Cu₂S₃SeSnZn (P1, No. 1) by DFT (r2SCAN) → bulk modulus B0 74 GPa
B₄MoV₂ (Immm, No. 71) by DFT (r2SCAN) → average Bader charge of V 1.11 e, average Bader charge of Mo 1.03 e, average Bader charge of B -0.81 e
Ag₃ClF₃ (P-1, No. 2) by DFT (r2SCAN) → atomic volume 17 Å³/atom
NaCaLuH6 (P-6), -1.5% biaxial strain in the (0001) plane by r²SCANh → calculated band-gap energy 4.2 eV
CaMn₂O₆Sn (R3, No. 146) by r²SCAN+U and HSE06 → maximum e33 over all directions 1.19 C/m², largest longitudinal piezoelectric modulus d 7.4 pC/N, largest shear piezoelectric strain coefficient 6.8 pC/N, unsigned hydrostatic piezo coefficient dh 5.5 pC/N, maximum longitudinal piezoelectric voltage coefficient 58.3 mV m/N, max. coupling kt² 6.1 %
D019 WIr3 (P63/mmc) by DFT (PBEsol) → basal-plane resistivity due to electron-phonon scattering at 300 K 17.61 μΩ-cm, phonon-limited resistivity along the c axis at 300 K 14.18 μΩ-cm, EPC constant λ 0.364, electronic mean free path at T = 300 K 7.274 nm
AlF₆Pt (C2/m, No. 12), lattice fixed to that of PtInF₆ by hybrid DFT (HSE06) (remark: doubtful: the average over energy may be far from the value at the Fermi level itself, and can even change the other way) → electronic density of states near the Fermi level (within about 0.2 eV) 0.664 states/eV per atom
CuGe₂LaNi (P4/nmm, No. 129) by DFT (r2SCAN) → imaginary part of the interband dielectric function at 0.5 eV 42, imaginary part of the interband dielectric function at 0.75 eV 34, imaginary part of the interband dielectric function at 1 eV 22, imaginary part of the interband dielectric function at 1.25 eV 15, imaginary part of the interband dielectric function at 1.5 eV 14, imaginary part of the interband dielectric function at 2 eV 11
non-crystalline InGaZnO₄, Ga-site Re by hybrid DFT (HSE06) (remark: this method missed its lab check; a learned potential made the glass) → standard deviation of the vertical +2 → +3 trap level above the valence band edge, taken over sites 0.46 eV, standard deviation of the vertical +1 → +2 trap level above the valence band edge, taken over sites 0.43 eV, standard deviation of the vertical 0 → +1 trap level above the valence band edge, taken over sites 0.26 eV
InPt₇Si₂ (I4/mmm, No. 139) by DFT (r2SCAN) → imaginary part of the interband dielectric function at 0.5 eV 65, imaginary part of the interband dielectric function at 0.75 eV 54, imaginary part of the interband dielectric function at 1 eV 30, imaginary part of the interband dielectric function at 1.25 eV 31, imaginary part of the interband dielectric function at 1.5 eV 34, imaginary part of the interband dielectric function at 2 eV 24
Cl₆UV (C2/m, No. 12) by r²SCAN+U+rVV10 → NN V–Cl separation 2.47 Å, NN U–Cl separation 2.63 Å
Nb2O2IBr3 (P1) by r²SCAN+D3(BJ) → largest normal-mode wavenumber at the simulation cell's Brillouin-zone center 501.8 cm^-1, ΔE_mix vs. C2 NbOBr₂ and C2 NbOI₂ 2.390 meV/atom
elpasolite Cs₂EuF₆K by the free ion's multiplets → effective magnetic moment of the free f ion at 300 K 3.1 μB
Ba₄MgN₆Si₂ (Fddd, No. 70), Si-site Al, in the growth regime where the defect forms most readily by r²SCAN with HSE06 band edges (remark: further charges may be stable) → E_f(q = +1, EF = E_VBM) 1.34 eV, E_f(q = 0, EF = E_VBM) 1.23 eV, E_f(q = -1, EF = E_VBM) 1.82 eV
orthorhombic SiSe₂(010)/cubic BaSnO₃(110) junction, coincidence cell 3 by r²SCAN+rVV10 with HSE06 band edges → hole barrier from SiSe₂ into BaSnO₃ 1.34 eV, electron barrier from BaSnO₃ into SiSe₂ 1.41 eV
HfN₆Na₃U₂ (C2/m, No. 12) by DFT (r2SCAN) → electron occupation of the 2p subshell per nitrogen atom 3.9, occupied N 2p band center relative to the Fermi level -3.21 eV
Cs2CaI4 (I4/mmm), -0.8% biaxial strain in the (001) plane by PET-MAD-S 1.6 (machine-learned potential) → atomic volume 51 Å³/atom
AgK₃O₈S₂ (P-3m1, No. 164) by DFT (r2SCAN) → effective hole mass parallel to the ab plane 4.3 m₀, c-axis hole effective mass 6.8 m₀
Fe₄Si₇Zr₄ (I4/mmm, No. 139) by DFT (r2SCAN) → rms vibrational amplitude of zirconium along a single axis at T = 298 K 0.058 Å, rms vibrational amplitude of iron along a single axis at T = 298 K 0.058 Å, rms vibrational amplitude of silicon along a single axis at T = 298 K 0.070 Å
Fm-3m Rh2P(110) on I-42d MgGeP2(110) by r²SCAN+rVV10 (remark: this method failed a lab check: work of separation) → W_sep 2.36 J/m^2
Ba₂CuMoO₆ (C2/m, No. 12) by hybrid DFT (HSE06) → largest absolute integrated magnetization in any Cu atomic sphere 0.73 μB
Ag₃AsO₄ (C2/c, No. 15) by DFT (r2SCAN) → ratio of bulk modulus to shear modulus 5.42, longitudinal wave speed cL 3.77 km s⁻¹, shear wave velocity 1.45 km s⁻¹, average sound velocity 1.64 km s⁻¹, T_Debye 200 K, minimal lattice thermal conductivity (k_min) 0.62 W m⁻¹ K⁻¹
Pt2AgAu5 (I4/mmm), -3% uniaxial strain along [110] by hybrid DFT (HSE06) (remark: without LO-TO splitting) → maximum zone-center phonon frequency (no LO-TO splitting) 170 cm^-1
orthorhombic NiSiTi by HSE06+SOC → Seebeck coefficient S (undoped, DOS scattering, 300 K) -20 uV/K, Seebeck coefficient S (undoped, DOS scattering, 600 K) -32 uV/K, Seebeck coefficient S (undoped, DOS scattering, 900 K) -31 uV/K
AlGaO₈P₂ (C2, No. 5), calculated at 300 K by DFT (r2SCAN) → cubic-to-harmonic force ratio in percent at classical thermal displacements 13
Ag₃InS₄Ti (P-43m, No. 215) by r²SCAN+rVV10 → average Bader charge of Ag 0.38 e, average Bader charge of In 0.78 e, average Bader charge of Ti 1.70 e, average Bader charge of S -0.91 e
WP2 (Cmc21), -1% biaxial strain in the (001) plane by DFT (r2SCAN) (remark: without LO-TO splitting) → maximum zone-center phonon frequency (no LO-TO splitting) 551 cm^-1; vs measured: unstrained WP2 (Cmc21): highest zone-centre phonon = 550 cm⁻¹ (single crystal, Raman scattering)
FeGaLa₂O₆ (R-3, No. 148) by PET-OMat-S (machine-learned potential) (remark: not the ground state) → atomic volume 12 Å³/atom
AuSbSe (Pm, No. 6) by DFT (r2SCAN) → plasma energy 5.07 eV, √⟨v_F²⟩ 8.65 ×10⁵ m/s, product of electrical resistivity ρ and carrier mean free path λ 17.9 ×10⁻¹⁶ Ω m², smallest principal plasma frequency 2.15 eV, maximum plasma frequency 7.60 eV, resistivity × MFP along the best axis 8.56 ×10⁻¹⁶ Ω m²
LaP₂Y (R-3m, No. 166) by r²SCAN+rVV10 → E_f -1.8 eV/atom
BiBrO₂Sr (Cmcm, No. 63), O-site F by hybrid DFT (HSE06) (remark: further charges may be stable) → (+1/−1) charge transition level above the VBM 3.39 eV, (+1/−1) charge transition level below the CBM 0.86 eV
K2AuOH (P21/m) by DFT (r2SCAN) → hole effective mass along b 0.41 m₀, mh* along a 24 m₀